Simulation summary

compound  space group  system  functional  remark  result  experimental value
CH8CuN2O5P2  C2/c, #15  -  r2SCAN+rVV10  -  V/N 9.3 Å3/atom  volume 9.72 Å³/atom (15 K, diffraction)
LiH2Cl  Amm2  -  r2SCAN+rVV10  -  electron effective mass parallel to the layers 0.95 m₀; m*_DOS (electrons) 1.7 m₀; effective conduction band density of states (300 K) 5.4e+19 per cm³; splitting between the lowest and second-lowest conduction bands 1.65 eV; mh* 6.5 m₀; hole effective mass parallel to the layers 8.5 m₀  -
Fr3Ag2Br7  I4/mmm, #139  -  r2SCAN+rVV10  -  width of the energy range where the principal components of Re ε differ in sign 0.33 eV; mean imaginary dielectric constant ε₂ due to interband transitions at wavelengths of 800 to 2500 nm 5.9  -
InIrO  P-1  -  r2SCAN meta-GGA  -  density 11.92 g/cm^3; energy above the convex hull of competing phases 76 meV per atom; atomisation energy per atom 5.12 eV/atom; density of states at the Fermi energy 0.32 per eV per atom  -
ZnInGaO4  R3m, #160  lead-for-zinc substitution  r2SCAN with HSE06 band edges  further charges may be stable  free-to-bound emission linewidth at 300 K (hole capture in charge state +1) 0.59 eV  -
BaTiTeO6  P312, #149  -  HSE06 hybrid DFT  -  ion-clamped dielectric constant 3.50; refractive index (RI) 1.87; n_max − n_min 0.223; below-bandgap Fresnel reflectance 0.092; electronic polarizability volume 14.8 Å³ per formula unit  -
Cs5F4Cl  C2/m, #12  +3.38% shear strain between [100] and [010]  HISS+SOC  -  calculated Eg^dir 7.179 eV  -
CsCl-type CoSi  Pm-3m  -  DFT-LDA  without LO-TO splitting  maximum zone-center phonon frequency (no LO-TO splitting) 284 cm-1  CoSi (B20 cubic, P213): highest zone-centre phonon 423.4 cm⁻¹ (single crystal, 40 K, inelastic neutron scattering)